Crystal  Symmetry  System  Functional  Result  lab value
tetragonal BaAu2O4  I4_1/a  -  DFT-r2SCAN  volume V at T = 300 K 15.52 Å3/atom; mass density at 300 K 9.10 g/cm^3; static-lattice bulk modulus 98 GPa; incompressibility at 0 K 96 GPa; incompressibility at 300 K 94 GPa; heat capacity Cp at 300 K 140.7 J/(mol K)  volume = 15.14 Å³/atom (diffraction)
ZrTiPd  P4/nmm  -0.8% biaxial strain in the (001) plane  PBEsol+DMFT  electronic specific heat coefficient Cel/T 8.871 mJ/(mol K²)  -